Computed values

Within EAM (force field), D022 Ni₃Ta [I4/mmm, tetragonal] ((100) in-plane biaxial strain of +1.2%) is found to have a volume per atom of 12.0 Å^3/atom. When unstrained Ni3Ta (I4/mmm) is measured, the volume is 12.26 Å³/atom (diffraction). SnZrO₄ [Cmmm, orthorhombic] was studied in r²SCAN, where its volume per atom equals 12.5 Å^3/atom. AgCuO₃ [C2, monoclinic] (SL with (m, n) = (1, 1)) was studied in r²SCAN, where its volume per atom equals 11.2 Å^3/atom. In₂Cu₂AgAu₂ [C2/m, monoclinic] was studied in GGA-PBEsol, where its volume per atom equals 16.6 Å^3/atom.